Simulation summary

Crystal	Space group	Case	Method	Remark	Calculated band gap E$_{g}$ [eV]	measured
thortveitite-type Sc$_{2}$Si$_{2}$O$_{7}$	-	+0.5% uniaxial strain along [001]	mTASK	-	6.19	-
Sr$_{2}$PbO$_{4}$	Pbam	-	DD-r2SCANH with spin-orbit coupling	-	3.49	optical gap = 1.75 eV (roughly, at room temperature, by diffuse reflectance, on a powder)
YMgAgPo$_{3}$	R3m	-	HSE06	-	1.46	-
Hf3TaC4	R-3m	-	r2SCAN	-	0.00	-
Ba$_{3}$Ru$_{4}$Ga$_{4}$	I-43m	-	HSE06	-	0.00	-
In0.5Ga1.5O3	R-3c	random alloy	HSE06	-	3.82	In0.5Ga1.5O3 (alloy, monoclinic beta-Ga2O3 type (dominant), C2/m): band gap = 4.55 eV (film)
ordered Ag$_{2}$ZnSn$_{0.5}$Si$_{0.5}$O$_{4}$	P1	-2.4% biaxial strain in the (100) plane	GW (G0W0@r2SCAN)	-	1.46	-
MnFe$_{4}$Al$_{3}$	I4/mmm	-	r2SCAN	-	0.00	-
SbH$_{4}$Br	P4/nmm	-	LDA	-	3.13	-
Sr$_{4}$SCl$_{6}$	P4$_{2}$/nmc	-	HSE06	-	5.21	-
Na$_{9}$U$_{3}$Si$_{4}$O$_{20}$F$_{2}$	P2/m	-	r2SCAN+U	-	0.67	-
Ba$_{6}$SbB$_{3}$S$_{12}$	P2$_{1}$/c	-	r2SCAN0	-	4.30	-
MgLi$_{2}$SiS$_{4}$	C2	-	HSE06	-	4.44	-
Rb$_{3}$CeAc$_{2}$O$_{6}$	C2/m	-	HSE06	-	2.36	-
ordered Ga$_{0.25}$Al$_{0.75}$P	Pmm2	-0.75% biaxial strain in the (100) plane	HSE06	-	2.21	-
NaHoSe$_{2}$	R-3m	-	GW (G0W0@r2SCAN)	4f levels left out	3.40	-